Simulation summary

rhombohedral GeSi$_3$ [R3m] by DFT-PBEsol => cell volume per atom 20.6 Å3/atom
tetragonal potassium aluminum tetrafluoride [P4/mbm] by r2SCAN+rVV10 => ρ 3.09 g/cc, decomposition energy (negative if stable) -2 meV per atom, cohesive energy per atom 5.06 eV per atom
trigonal ThRuI [P$\bar{3}$m1] by DFT-r2SCAN (remark: the magnetic order is undecided) => largest local moment 0.16 μB, magnetisation μ$_{0M}$ 0.02 T, magnitude of the spin polarisation of the Fermi-level density of states 71 %, energy by which FM order is favored over the best competing order 3 meV per magnetic atom
Pb2TiSnO6 [I4mm] by DFT-HSE06 => magnetization M 0.00 Bohr magnetons per atom
fluorite-type magnesium difluoride by DFT-PBE => lowest optical phonon frequency at Γ (imaginary shown as negative) 234.3 1/cm, mean high-frequency relative permittivity 2.097; vs expt.: MgF2 (rutile, P42/mnm): electronic permittivity 1.9
monoclinic osmium disilicide [C2/m] by DFT-r2SCAN => ρ 9.65 g/cc, cohesive energy per atom 6.23 eV per atom, density of states at the Fermi level 0.09 per eV per atom; vs expt.: OsSi2 (orthorhombic, Cmce): density 9.66 g/cm³ (X-ray density, X-ray diffraction)
rhombohedral RbYS$_2$ [R$\bar{3}$m] by PET-OMAD-S (machine-learned potential) => cell volume per atom 26.4 Å3/atom; vs expt.: volume 26.95 Å³/atom (302 K, diffraction)
RaIn2Po4 [I422] by DFT-r2SCAN => cell volume per atom 42.7 Å3/atom
monoclinic Zr$_3$SnSi$_4$S$_2$O$_{14}$ [Pm] by PW91 => calculated VBM–CBM gap 1.83 eV
C [R-3m], sheet, 1 layer by rev-vdW-DF2 => cleaving energy 0.35 J m-2
wurtzite carborundum by r2SCAN+D4 => cell volume per atom 10.3 Å3/atom; vs expt.: volume 10.34 Å³/atom (diffraction)
rhombohedral Pb$_2$DyTaO$_6$ [R3] by DFT-r2SCAN (remark: 4f moments left out) => magnetization M 0.00 Bohr magnetons per atom